DFT results

compound  space group  functional  result  experiment
tetragonal zirconium silicate (ZrSiO4)  I4_1/amd  PET-OMAD-S (machine-learned potential)  directionally averaged linear coefficient of thermal expansion (CTE) at 300 K 2.812 ppm/°C; Grüneisen coefficient at a temperature of 300 K 0.684; isobaric heat capacity at 300 K 101.46 J/(mol K); entropy at 298.15 K 87.00 J/(mol K)  linear thermal expansion coefficient = 4.5 10⁻⁶/K (zircon, 293 to 1273 K), Grüneisen parameter = 0.89 (zircon, from thermal expansion, bulk modulus and specific heat, from elastic constants), heat capacity = 98.7 J/(mol K) (298.15 K, evaluated compilation), standard entropy = 84 J/(mol K) (zircon, 298 K)
monoclinic La3Au2O  C2/c  r²SCAN  energy above the convex hull 93 meV per atom; atomization energy per atom 5.12 eV/atom; total density of states (TDOS) at E_F 0.71 per eV per atom; band value of the electronic specific heat coefficient 10.02 mJ/(mol K²); density 8.79 g/cm^3; formation energy per atom including spin-orbit coupling -1.550 eV/atom  -
cubic Sr4W3S7  Fm-3m  r²SCAN, harmonic  upper edge divided by lower edge of the lowest-frequency gap in the r2SCAN phonon spectrum (set to 1 without a gap) 1.09; r2SCAN ZPE 34.7 meV per atom; r²SCAN-calculated S_vib at 298 K 440 J/(mol K)  -
orthorhombic La3Au3Si2  Cmcm  r²SCAN  energy above the convex hull 71 meV per atom; atomization energy per atom 4.78 eV/atom; total density of states (TDOS) at E_F 0.49 per eV per atom; band value of the electronic specific heat coefficient 9.28 mJ/(mol K²); density 8.92 g/cm^3; formation energy per atom including spin-orbit coupling -0.885 eV/atom  -
Sr2MnTaO6  P21/c  r²SCAN+U  isochoric molar heat capacity at 50 K 39 J/(mol K); isochoric molar heat capacity at 100 K 96 J/(mol K); isochoric molar heat capacity at 200 K 167 J/(mol K); isochoric molar heat capacity at 298 K 200 J/(mol K); isochoric molar heat capacity at 600 K 234 J/(mol K); isochoric molar heat capacity at 1000 K 244 J/(mol K)  -
beta-NaFeO2-type magnesium silicon nitride (MgSiN2)  -  first-order quasi-harmonic phonons in HSE06 (with r²SCAN's k-mesh correction)  HSE06 direction-averaged linear CTE at 300 K 3.7 ppm/°C; average linear CTE (300–1000 K, HSE06) 5.5 ppm/°C; average Grüneisen parameter at 300 K (HSE06) 0.86; thermal pressure coefficient γ_V at 300 K calculated with HSE06 2.04 MPa/K; B_Reuss at 300 K from HSE06 182.6 GPa; HSE06 isobaric heat capacity at 300 K 60.8 J/(mol K)  linear thermal expansion coefficient = 3.82 10⁻⁶/K (polycrystal, 300 K), bulk modulus = 184 GPa (powder), heat capacity = 61.72 J/(mol K) (polycrystal, 300 K, adiabatic calorimetry)
baddeleyite-type titanium dioxide (TiO2)  P2_1/c  r²SCAN  isochoric molar heat capacity at 50 K 3.0 J/(mol K); isochoric molar heat capacity at 100 K 14.7 J/(mol K); isochoric molar heat capacity at 200 K 39.3 J/(mol K); isochoric molar heat capacity at 298 K 53.4 J/(mol K); isochoric molar heat capacity at 600 K 68.1 J/(mol K); isochoric molar heat capacity at 1000 K 72.3 J/(mol K)  TiO2 (P42/mnm): heat capacity = 55.2 J/(mol K) (296 K, purity 99.6%, sample density 4.01 g/cm3)
silinaite (NaLiSi2O5·2H2O)  -  r²SCAN  S_vib(50 K) 12 J/(mol K); S_vib(100 K) 50 J/(mol K); S_vib(200 K) 136 J/(mol K); S_vib(298 K) 213 J/(mol K); S_vib(600 K) 393 J/(mol K); S_vib(1000 K) 549 J/(mol K)  -
tetragonal ScMg4Ga5  P4/mmm  r²SCAN  energy above the convex hull 87 meV per atom; atomization energy per atom 2.72 eV/atom; total density of states (TDOS) at E_F 0.38 per eV per atom; band value of the electronic specific heat coefficient 9.1 mJ/(mol K²); density 4.39 g/cm^3  -
Zr3TiW2Si4  Amm2  PBEsol+DMFT  γ 7.52 mJ/(mol K²)  -
monoclinic Na3Rh2USe6  C2/m  r²SCAN  energy above the convex hull 60 meV per atom; atomization energy per atom 3.98 eV/atom; total density of states (TDOS) at E_F 0.06 per eV per atom; band value of the electronic specific heat coefficient 1.6 mJ/(mol K²); density 6.21 g/cm^3; formation energy per atom including spin-orbit coupling -1.077 eV/atom  -
monoclinic Ag2Ga2Te3Se  C2  r²SCAN+rVV10, harmonic, at constant volume  C_v (r2SCAN, harmonic, T = 298 K) 192.0 J/(mol K)  -